Computed values

At the HSE06 with spin–orbit coupling level, Ga2HgSe2 (space group R-3m) shows an intrinsic thermopower at 900 K of -216 μV/K.

According to HSE06, CoMo3 (space group Pm-3n) (on the lattice of Mo3Al) has a calculated band-gap energy of 0.00 eV.

At the HSE06+D3 level, inverse Heusler CoFe2Ga shows a Fe spin magnetic moment ms of 3.02 Bohr magnetons and a Co spin magnetic moment ms of 1.79 Bohr magnetons.

Measurements on Hg2SO4 (P2/c) find a volume of 16.59 Å³/atom (295 K, diffraction). At the r2SCAN+rVV10 level, Hg2SO4 (space group P2/c) shows a cell volume per atom of 16.4 Å3/atom.

According to r2SCAN+rVV10, amorphous 75Al2O3–25Sc2O3 (mol%) (remark: a learned potential made the glass) has a harmonic lattice specific heat CV at 100 K of 0.225 J/g·K, a harmonic lattice specific heat CV at 150 K of 0.394 J/g·K, a harmonic lattice specific heat CV at 200 K of 0.541 J/g·K, a harmonic lattice specific heat CV at 250 K of 0.659 J/g·K, a harmonic lattice specific heat CV at 300 K of 0.751 J/g·K and a harmonic lattice specific heat CV at 400 K of 0.876 J/g·K.

According to PBEsol, AlCZr2 (space group R3m) (on the lattice of Ti2AlC) (remark: without LO-TO splitting) has a top zone-centre optical mode of 701 cm-1.

According to PET-MAD-S 1.6 (machine-learned potential), B20 ruthenium monosilicide (-1% biaxial strain in the (111) plane) has a lowest zone-center optical phonon frequency (negative if imaginary) of 133.6 cm-1.

At the r2SCAN level, AlGaLa2Pt4 (space group P-3m1) shows a Vzz at the La nucleus of -10.7 ×10²¹ V/m², an EFG asymmetry parameter η at the La site of 0.00, a magnitude of CQ(La) of 53.3 MHz, a max. NQR freq. (La) of 11.4 MHz, a Vzz at the Ga nucleus of 8.54 ×10²¹ V/m² and an EFG asymmetry parameter η at the Ga site of 0.00.